Simulation summary

## YZn2 [#227]
r²SCAN results
spectral reflectance R(λ) at 450 nm: 42 %
spectral reflectance R(λ) at 550 nm: 63 %
spectral reflectance R(λ) at 633 nm: 67 %
spectral reflectance R(λ) at 650 nm: 69 %

## Ca5Ag2Al [I4/mcm]
r²SCAN results
V/N: 30 Å³ per atom

## KZn4(BO3)3 [P2/c]
GGA-PBEsol results
V/N: 13 Å³ per atom
experiment: volume = 12.70 Å³/atom (diffraction)

## YNi2Ga2 [#70]
GGA-PBEsol results
DOS near E_F (about ±0.2 eV): 0.706 states/eV per atom

## Ca3PtSn5 [#189]
r²SCAN results
perceptual lightness L*: 80
a* value: 1
color parameter b*: 0.00
CIELAB chroma: 1

## Ni9Ga2As [#123]
r²SCAN results
Ni 3d projected DOS at the Fermi level (states/eV per Ni atom): 0.57
Ga 4s projected DOS at the Fermi level (states/eV per Ga atom): 0.047
Ga 4p projected DOS at the Fermi level (states/eV per Ga atom): 0.083
As 4s projected DOS at the Fermi level (states/eV per As atom): 0.006
As 4p projected DOS at the Fermi level (states/eV per As atom): 0.11

## TiBrCl2 [#38]
r2SCAN+U+rVV10 results
V_zz at the Ti nucleus: -9.56 ×10²¹ V/m²
Ti-site field-gradient asymmetry parameter: 0.05
unsigned quadrupole coupling constant (QCC) of Ti: 57.1 MHz
highest nuclear quadrupole resonance frequency of titanium: 12.2 MHz
V_zz at the Br nucleus: -15.8 ×10²¹ V/m²
Br-site field-gradient asymmetry parameter: 0.52

## Ba2ScGaS5 [Cmc21], at 300 K
r2SCAN+rVV10 results
phonon thermal conductivity (κ_ph): 2.8 W m⁻¹ K⁻¹
κ_L (isotopically pure): 2.8 W m⁻¹ K⁻¹
lattice thermal conductivity κ_L for 100 nm grains: 1.9 W m⁻¹ K⁻¹
thermal diffusivity of the lattice: 1.8 mm²/s
volumetric specific heat at constant volume: 1.54 MJ/(m³ K)
heat-capacity-weighted anharmonic linewidth (% of frequency): 1.6

## amorphous AlN, Ni on Al's site, mean over sites
HSE results
remark: this method failed its lab check in oxides; a learned potential made the glass; the carrier often lies away from the defect
(+/0) donor level above the valence band: 0.56 eV
(+/0) donor level below the conduction band: 2.96 eV
(+/−) transition level above the valence band: 0.80 eV
(+/−) transition level below the conduction band: 2.72 eV

## ZrPdCuIn [#216], lattice fixed to that of TiPdCuIn
GGA-PBEsol results
DOS near E_F (about ±0.2 eV): 0.354 states/eV per atom
average Fermi velocity: 4.682 10⁵ m/s
Voigt–Reuss–Hill shear modulus: 58.62 GPa
aggregate Young's modulus Y (VRH): 160.9 GPa
stiffness matrix element C11: 243.9 GPa
stiffness matrix element C12: 194.7 GPa

## Fm-3m YB12(110) on Fd-3m Ca2Ta2O7(110)
r2SCAN+rVV10 with HSE06 band edges results
remark: this method failed a lab check: a barrier's change between two metals on one substrate
barrier height Φ_Bn: 0.996 eV
barrier height Φ_Bp: 2.72 eV

## Sc3AgIn2 [#123]
r²SCAN results
DOS(E_F): 0.57 per eV per atom